Within HSE06+SOC, monoclinic In6Se7 in P21/m, #11 is found to have a Seebeck coefficient at zero doping and T = 300 K of -66 uV/K, a Seebeck coefficient at zero doping and T = 600 K of -65 uV/K and a Seebeck coefficient at zero doping and T = 900 K of -83 uV/K.
Within r2SCAN+U, monoclinic Sr2UZrO6 in P21/c, #14 is found to have an absolute value of the nuclear quadrupole coupling constant of zirconium of 7.64 MHz and a highest nuclear quadrupole resonance frequency of zirconium of 2.21 MHz.
Within r2SCAN+rVV10, triclinic C16H15BrN2S2 in P-1, #2 is found to have a minimum carbon–hydrogen bond distance d_min of 1.08 Å, a minimum carbon–nitrogen bond distance d_min of 1.31 Å, a nearest-neighbour spacing d(C–C) of 1.35 Å, a minimum carbon–sulfur bond distance d_min of 1.72 Å and a minimum carbon–bromine bond distance d_min of 1.87 Å.
Within r2SCAN meta-GGA, ZrCrB2 in Amm2 is found to have an elastic constant C11 of 520 GPa, an elastic constant C12 of 80.6 GPa, an elastic constant C13 of 124 GPa, an elastic constant C22 of 418 GPa, an elastic constant C23 of 154 GPa and an elastic constant C33 of 332 GPa.
orthorhombic Zr3NbZn2 in Cmmm, #65 was studied in r2SCAN meta-GGA, where its bare plasma frequency ωpl equals 2.51 eV, its RMS Fermi velocity equals 2.17 ×10⁵ m/s, its product of resistivity and mean free path equals 18.1 ×10⁻¹⁶ Ω m², its smallest intraband plasma frequency equals 2.44 eV, its ωp,max equals 2.61 eV and its resistivity–mean free path product along the best axis equals 17.0 ×10⁻¹⁶ Ω m².
Experimentally, GaTaO4 (P2/c) has a band gap of 4.61 eV (powder, diffuse reflectance). GaTaO4 in Pnc2 was studied in HSE06 hybrid DFT, where its theoretical min. direct gap equals 5.28 eV, its theoretical band-gap energy (incl. SOC) equals 5.10 eV, its density ρ equals 8.20 g cm⁻³ and its decomposition energy (negative if stable) equals 36 meV per atom.
YbPdAs in P-62m (at 6 GPa) was studied in HSE06 hybrid DFT (remark: doubtful: the pseudopotential, basis or grid may have caused an error), where its density of states within about 0.2 eV of the Fermi energy equals 0.336 states/eV per atom.
tetragonal LaCeO2Br2 in P4mm, #99 was studied in r2SCAN+rVV10, where its formation energy from the elements equals -3.28 eV per atom.
Within r2SCAN+rVV10 with HSE06 band edges, interstitial S in PdGeSeS2 in C2/m (in the growth that favours it most) (remark: further charges may be stable) is found to have a formation energy at the VBM for charge state 0 of 1.83 eV and a formation energy at the VBM for charge state -2 of 6.29 eV.
Within r2SCAN meta-GGA, TaPd6Cu in P4/mmm is found to have a resistivity–mean free path product along the worst axis of 15.9 ×10⁻¹⁶ Ω m².
trigonal Nb3MoAl2C2(11-20) in P3m1, #156 (6.1 Å thick film) was studied in HSE06 hybrid DFT, where its E_vac − EF equals 3.49 eV.
Sb2S3 in C2/m was studied in HSE06+SOC, where its Seebeck coefficient along the most conductive principal axis at 900 K without doping equals -490 uV/K, its undoped Seebeck coefficient along the second-best conducting direction at 900 K equals -361 uV/K and its thermoelectric power of the undoped crystal along its least conducting principal axis at 900 K equals -386 uV/K.
Within r2SCAN+rVV10 with HSE06 band edges, Fd-3m MgAl2O4(100) on Fm-3m AgCl(100) is found to have a valence band step from AgCl to MgAl2O4 of -1.75 eV and a conduction band step from AgCl to MgAl2O4 of 3.16 eV.
Within SevenNet-0 (machine-learned potential), CaLaCu2As2 in P-3m1 is found to have a lowest Γ-point phonon frequency excluding acoustic modes (imaginary reported as negative) of 59.01 cm^-1.
rhombohedral CsLaSeTe in R3m, #160 was studied in WC, where its harmonic average of the effective mass of holes over crystal directions equals 0.570 m0.
Within r2SCAN meta-GGA, a neutral vacant Sc site (Va_Sc) in tetragonal LaScGe in I4/mmm, #139 (scandium chemical potential at its upper limit) is found to have a formation energy of the unrelaxed defect of 2.20 eV and a change in total magnetic moment of -3.1 Bohr magnetons.
Within r2SCAN+rVV10 with HSE06 band edges, Ibam SiSe2(110) on R3m InGaZnO4(11-20) is found to have a valence band step from InGaZnO4 to SiSe2 of 0.492 eV and a conduction band step from InGaZnO4 to SiSe2 of 0.161 eV.
Measurements on LuVO4 (zircon-type, I41/amd) find a density of 6.266 g/cm³ (single crystal, 296 K, X-ray density, single-crystal X-ray diffraction). Within r2SCAN meta-GGA, scheelite-type LuVO4 in I41/a (-3.6% biaxial strain in the (110) plane) is found to have a length of lattice vector c of 10.61 Å, a density ρ of 7.311 g cm⁻³, a nearest-neighbor distance averaged over all atoms of 1.816 Å, a minimum distance from V to its nearest neighbors of 1.707 Å, a largest V–ligand distance in the first coordination shell of 1.754 Å and an out-of-plane strain ε⊥ for the (110) orientation of 3.760 %.
orthorhombic RbDy(SO4)2 in Pnna, #52 was studied in r2SCAN meta-GGA (remark: 4f levels left out), where its energy above the convex hull equals 0.0 meV per atom and its density ρ equals 4.43 g cm⁻³.
Within r2SCAN+rVV10, Fm-3m Ir(110) on Pmmn Cu3Al(021) is found to have an ideal work of separation of 4.49 J m-2, a minimum distance across the interface d_min of 2.40 Å and a ΔΦ (Ir relative to Cu3Al) of 0.14 eV.
CaIn2O4 in Fd-3m (at 600 K) was studied in r2SCAN meta-GGA, where its percentage ratio of third-order to harmonic forces under classical thermal sampling equals 24, its percentage contribution of four-phonon processes to the scattering of heat-carrying phonons equals 8 and its percentage contribution of tunneling to thermal conductivity equals 9.
monoclinic Cu2Mg11O13 in C2/m, #12 was studied in r2SCAN meta-GGA, where its elastic constant C46 equals -12.9 GPa.
orthorhombic YRhIn2 in Cmcm, #63 was studied in r2SCAN meta-GGA (remark: metallic, and in good metals electrons carry most of the heat), where its bulk modulus divided by modulus of rigidity equals 3.09, its longitudinal wave speed cL equals 4.13 km s⁻¹, its transverse elastic wave velocity vt equals 1.97 km s⁻¹, its vm equals 2.21 km s⁻¹, its T_Debye equals 236 K and its minimum lattice thermal conductivity equals 0.58 W/(m·K).
Within r2SCAN meta-GGA, rhombohedral CrRu2Rh2 in R-3m, #166 is found to have a site magnetic moment (max.) of 2.80 Bohr magnetons, a μ_0M_s of 0.00 T, a magnitude of the spin polarization at the Fermi level of 0.00 % and an energy of the lowest non-ferromagnetic order relative to the ferromagnetic state of -368 meV per magnetic atom.
Within r2SCAN meta-GGA, tetragonal LaHf2Ir2 in I4/mmm, #139 is found to have a vF,rms of 0.38 ×10⁶ m/s, an ω_log of 9.1 meV, a coupling-weighted RMS phonon energy of 12 meV, a λ⟨ω²⟩ of 69 meV², a λ-weighted median phonon energy of 9.3 meV and a high-energy cut-off of the phonon spectrum of 24 meV.
monoclinic MgAlO(PO4) in P21/c, #14 was studied in r2SCAN meta-GGA, where its atomic volume equals 12.4 Å3/atom.
NbVO4 in C2/c was studied in r2SCAN+U, where its energy above the convex hull equals 78 meV per atom and its density ρ equals 5.65 g cm⁻³.
triclinic WAl in P-1, #2 was studied in DFT (PBEsol) (remark: doubtful: it relaxed to a cell whose proportions differ from the given one's by over 8%), where its density of states within about 0.4 eV of the Fermi energy equals 0.496 states/eV per atom, its Drude ħω_p (rms average over x, y and z) equals 6.730 eV and its mean ρ0 × λ over crystal directions equals 8.510 10⁻¹⁶ Ω m².
Within r2SCAN and r2SCAN+rVV10, ZnGeSe2 in P3m1 is found to have an εs of 23.6.
Within r2SCAN with HSE06 band edges, Cr incorporated on the Ge sublattice (Cr_Ge) in phenacite-type Ge3N4 (chemical potential limit: equilibrium with host decomposition phases) is found to have a formation energy at the VBM for charge state +2 of -0.21 eV, a formation energy at the VBM for charge state +1 of 0.02 eV, a formation energy at the VBM for charge state 0 of 1.28 eV, a formation energy at the VBM for charge state -1 of 4.35 eV and a formation energy at the VBM for charge state -2 of 8.59 eV.
Within r2SCAN meta-GGA, tetragonal CeNiGa6(001) in P4/mmm, #123 is found to have a specific surface energy of 1.16 J m-2.
Within r2SCAN meta-GGA, tetragonal Ga2Te5 in I4/m, #87 (-1.2% equibiaxial strain in (001)) (remark: without LO-TO splitting) is found to have a top zone-centre optical mode of 237 cm^-1.